Calculated properties

Cs2NpF7 [C2/c]
functional: r2SCAN+U
Np–F nearest-neighbor distance: 2.11 Å
Cs–F nearest-neighbor distance: 2.95 Å

HgIn2NpCl6 [R3]
functional: r2SCAN+rVV10
effective density of states for holes at T = 300 K: 1.1e+20 cm^-3
splitting between the top valence band and the next same-spin band: 0.42 eV
energy separation between the spin-up and spin-down valence-band maxima: 0.09 eV

MgNbNi$_2$Sn$_2$ [R3m]
functional: r2SCAN
Fermi-level DOS projected onto Nb 4d orbitals (per eV per Nb atom): 0.76
Fermi-level DOS projected onto Ni 3d orbitals (per eV per Ni atom): 0.36
Fermi-level DOS projected onto Sn 5s orbitals (per eV per Sn atom): 0.018
Fermi-level DOS projected onto Sn 5p orbitals (per eV per Sn atom): 0.45

YPdZnSi$_2$ [I-4m2]
functional: r2SCAN
real part of the relative permittivity at 633 nm: 0.30
optical dielectric constant (imaginary part, 633 nm): 22

MnTiO4 [I-4m2]
functional: r2SCAN+U
E above hull: 58 meV atom⁻¹
ρ: 4.23 g/cm³

RhCo$_5$Ni$_2$ [Pmmn], neutral Co-on-Ni antisite defect (CoNi), supercell of 32 atoms
functional: HSE06
remark: doubtful: the cells may be in different spin or electronic states, so their differences needn't come from the stated change
density of electronic states g(E) within roughly 0.4 eV on either side of the Fermi level: 0.282 states/eV per atom
DOS spin polarization near E$_F$: -27.03 %
total spin moment per cell: 50.39 Bohr magnetons
largest local spin magnetic moment μ$_{spin}$: 2.202 Bohr magnetons

LaCu$_2$Sb$_2$ [Cmcm]
functional: r2SCAN
net magnetization: 0.0 μ_B/atom

La$_2$OSeF$_2$ [R-3m], O vacancy (VO)
functional: r2SCAN with HSE06 band edges
remark: further charges may be stable
zero-phonon line for hole capture in charge state +1: 2.02 eV
structural relaxation energy after a defect of charge +1 captures a hole: 0.71 eV
avg. phonon energy (h⁺ capture at q = +1): 32 meV
lower limit of the Huang-Rhys parameter for hole capture at q = +1: 21.8
classical barrier height E$_b$ for nonradiative h⁺ capture at q = +1: 0.61 eV
peak emission energy E$_{em}$ for hole capture at charge +1 (if radiative): 1.31 eV

Sr$_2$Co(PO$_4$)$_2$ [P2$_1$/c], (100)-oriented surface, terminated by a half layer of Sr$_2$O$_2$ over PO, from the bulk band edges
functional: r2SCAN+U
surface ionization potential: 5.2 eV

Ge4STe3 [R-3m]
functional: PBEsol
lowest zone-center optical phonon frequency (negative if imaginary): -101.6 cm^-1

ZrAg4Zn5 [P4/mmm]
functional: r2SCAN
real part of the relative permittivity at 633 nm: -11
optical dielectric constant (imaginary part, 633 nm): 7.6

Ni$_3$In [P6$_3$/mmc], -2.4% axial strain in the [0001] direction
functional: PBEsol+DMFT
calculated E$_{gap}$: 0.0 eV
measured: unstrained Ni3In (P63/mmc): band gap = 0 eV (a metal, no gap)

Sr$_2$Fe$_2$OS$_2$Cl$_2$ [I4/mmm], +2% uniaxial deformation along [001], cell otherwise fixed
functional: optB86b-vdW
density of electronic states g(E) within roughly 0.2 eV on either side of the Fermi level: 0.391 states/eV per atom
DOS spin polarization near E$_F$: -82.20 %
largest local spin magnetic moment μ$_{spin}$: 3.468 Bohr magnetons

GaAlSb$_2$ [I-42d], Al vacancy (VAl)
functional: HSE06
remark: further charges may be stable
(+1/−1) defect level above the top of the valence band: 0.23 eV
(+1/−1) defect level below the bottom of the conduction band: 1.19 eV

Ga$_2$AlAs$_3$ [Imm2], carriers: electrons
functional: HSE06 with spin-orbit coupling where it matters, at 300 K
conduction-band DOS effective mass from HSE06: 0.09 m_e

orthorhombic palladium disulfide [Pbca], Pd_S + S_Pd antisite pair, charge: 0
functional: r2SCAN+rVV10
formation energy of a pair of neighbouring anti-site defects: 2.99 eV